DFT results

ordered Ba3Sb0.5P1.5 (P21/m, no. 11)
functional: HSE06
calculated band gap: 1.09 eV

RbLiPbCl6 (P312, no. 149), (11-20)-oriented surface, 13.2 Å film
functional: r2SCAN
calculated band gap: 0.42 eV

brannerite-type MnV2O6 (C2/m)
functional: HSE06
calculated band gap: 2.19 eV
observed: band gap 1.31 eV (powder, diffuse reflectance)

TaNiSi (F-43m), -2% biaxial strain in the (001) plane
functional: HISS
calculated band gap: 0.00 eV